First-principles data

With r²SCAN, we obtain for monoclinic Ca4Ti3GeO12 (P21/c) a total magnetic moment per atom of 0.00 μB per atom.

With r²SCAN, we obtain for Cd2SeBr2 (R-3m) an electronic contribution to the dielectric constant from r2SCAN of 5.55.

With PET-OMat-S (machine-learned potential), we obtain for cubic HfTiSi (F-43m) a frequency of the lowest Γ-point optical mode (negative values denote imaginary frequencies) of 136.4 1/cm.

Calculations on PbCl2-type barium bromide with r²SCAN yield a calculated density of 4.76 g cm⁻³ and an E_coh per atom of 4.11 eV atom⁻¹. Measurements on it find a density of 4.78 g/cm³ (orthorhombic) and a cohesive energy of 3.97 eV per atom.

Calculations on CuAu-ordered In0.5Ga0.5P (P-4m2) ((001) plane strained biaxially by +3%, remaining dimensions unchanged) with PBEsol yield a mean nearest-neighbour distance of 2.466 angstrom, a shortest Ga–neighbor distance in the first coordination shell of 2.433 angstrom and a d_max from Ga to its first coordination shell of 2.433 angstrom.

With HSE (33% exact exchange) with Kumagai-Oba correction, we obtain for ZnTe grown at 1000 °C (anion share 0.3) with P at a doping level of 10^19.8 cm⁻³ an acceptor level above the valence band maximum of 0.0447 eV.

Calculations on monoclinic Cd4CuGaO6 (P2/m) with r²SCAN yield an average DOS within approximately ±0.4 eV of the Fermi level of 0.124 states/eV per atom.

Calculations on rutile SnO2 (P42/mnm) (+2.25% biaxial strain in the (001) plane) with PBEsol yield a conduction-band effective mass of 0.18 m_e. In experiments on unstrained SnO2 (P42/mnm), the electron mass is 0.3 m_e (density-of-states).

With r²SCAN+rVV10, we obtain for tetragonal ZrIn3 (I4/mmm) a bulk modulus of 89 GPa.

With r²SCAN, we obtain for monoclinic CaFeGeO5 (C2/c) a largest altermagnetic splitting between spin-up and spin-down bands of 0.37 eV, a mean altermagnetic spin-splitting energy ⟨ΔE⟩ of 0.076 eV and a stabilization energy of the best altermagnetic state over the best non-altermagnetic state of 3.2 meV per magnetic atom.

Calculations on rhombohedral TlAlO2 (R32) with r²SCAN yield a conduction-band effective mass of 0.61 m_e.

With PBEsol, we obtain for tetragonal ordered In0.5Sc0.5N (P-4m2) (biaxially strained by +1% in the (001) plane) a static dielectric constant κ of 12.4.

With PBEsol, we obtain for a freestanding sheet of thallium gallium telluride (-1.5% in-plane uniaxial strain perpendicular to the shortest lattice vector) a ΔE vs. the undeformed cell of 1.308 meV atom⁻¹ and a uniaxial stress (tension positive) of -0.687 N/m.

Calculations on orthorhombic potassium metavanadate (Pma2) with r²SCAN+rVV10 yield an average volume per atom of 15.6 Å³ per atom. When KVO3 (Pbcm) is measured, the volume is 15.87 Å³/atom (diffraction).

Calculations on B-phase vanadium dioxide with PBE yield a theoretical energy band gap of 0.00 eV. As measured, it has a band gap of 0.6 eV (give or take 0.1, in a phase that strain holds, at an unstated temperature, by infrared spectroscopy and ellipsometry, on a twinned crystal).

Calculations on Ba2Cu2Se (R-3m) with r²SCAN yield a total magnetic moment per atom of 0.00 μB per atom.

With HSE06+D3, we obtain for Tl2Cu2GeS4 (P2/c) a formation energy from the elements of -0.41 eV atom⁻¹.

Calculations on tetragonal ordered Ga0.75Al0.25Sb (I-42m) with r²SCAN+rVV10 with independent particles and HSE06's gap, where absorption reaches 1 per μm (remark: by direct transitions alone, 0.15 eV above the indirect gap) yield an optical absorption edge taken at α = 1 μm⁻¹ of 1.22 eV.

Calculations on monoclinic AgSe2O5 (C2/c) with PBEsol yield a bandwidth W of the frontier d states of 1.39 eV, a dominant hopping parameter t for the frontier d bands of 0.171 eV and an energy spread of the frontier d-orbital levels of 0.00 eV.

With r²SCAN, we obtain for tetragonal Li2BaS2 (I4/mmm) a formation energy from the elements of -1.85 eV atom⁻¹.

Calculations on hexagonal SrYbIn2Sn2 (P-6m2) with PBE yield a total magnetic moment per atom of 0.00 μB per atom.

With PBE+U, we obtain for monoclinic RbCuFeO2 (C2/m) a largest on-site spin moment of 3.670 μB.

Calculations on tetragonal tin(II) chloride fluoride (P4/nmm) with r²SCAN+rVV10 (remark: without LO-TO splitting) yield a highest optical phonon frequency at Γ of 291 1/cm.

Calculations on monoclinic silicon difluoride (C2/m) with r²SCAN+rVV10 yield a calculated density of 2.47 g cm⁻³ and an E_coh per atom of 4.83 eV atom⁻¹.